DFT results

Na3YO3 [Pm-3m, #221] by r²SCAN → V/N 14.3 A^3/atom
rock-salt BaTe, -0.75% strain applied along the [110] axis by PBE+D3(BJ) (remark: doubtful) → electron effective mass m* 0.37 mₑ
BiB2AsO6 [Pc, #7] by r²SCAN → crystal density 4.93 g/cc, ΔE vs. competing phases 70 meV atom⁻¹, energy of cohesion 5.36 eV atom⁻¹
zinc-blende ZnS [F-43m], +1.6% biaxial strain in the (001) plane by GGA-PBEsol → longitudinal sound speed in the polycrystalline material 5.398 km s⁻¹, S-wave velocity of the polycrystalline material 2.872 km s⁻¹, Debye temperature derived from elastic moduli 355.6 K; vs experiment: unstrained ZnS (F-43m): longitudinal speed of sound = 5.4 km/s (from the elastic moduli and density); unstrained ZnS (cubic, F-43m): Debye temperature = 315 K (300 K); unstrained ZnS (sphalerite, F-43m): transverse speed of sound = 2.56 km/s
KNaH2, (110) film, about 10 Å thick ({100} on the underlying cubic axes), with Ag for the outermost K by LAK → VBM depth below vacuum 4.42 eV
Na3MgAsS [P21/m] by r2SCAN+rVV10 → ΔEf -1.01 eV atom⁻¹
InO(OH) [Pmn21, #31] by HSE → magnetic moment per atom 0.00 μB per atom
NaFe4VO8 [C2/m, #12] by r2SCAN+U → ΔEf -1.85 eV atom⁻¹
CsAu3 [R-3m, #166], wavelength: 633, thickness: 10 by GGA-PBEsol → b* 8, chroma 10, total solar absorptance of a smooth, flat surface 42 %, spectral width of the hyperbolic region 1.72 eV, reflectivity difference ΔR between polarisations at λ = 633 nm 56 points
Fe2O3·2H2O [C2, #5] by GGA-PBE → crystal density 2.69 g/cc, ΔE vs. competing phases 54 meV atom⁻¹, energy of cohesion 4.24 eV atom⁻¹
Ca(N3)2 [Fddd, #70] by HSE → theoretical smallest direct band-gap energy Eg,dir 4.80 eV
InGa3As2Sb2 [Cm, #8] by GGA-PBEsol → V/N 26.9 A^3/atom
LiScCo2Ga2 [Cmc21, #36] by GGA-PBEsol → V/N 13.9 A^3/atom
Ag3VO4 [I-42m, #121] by r2SCAN+rVV10 → crystal density 6.11 g/cc, ΔE vs. competing phases 46 meV atom⁻¹, energy of cohesion 4.46 eV atom⁻¹
CsCl-type CsBr [Pm-3m] by WC → theoretical Eg^dir 4.450 eV; vs experiment: band gap = 7.3 eV (CsCl type, mostly low-temperature values)
ordered K0.25Li0.75F [Pm-3m, #221] by GGA-PBEsol → incompressibility 50 GPa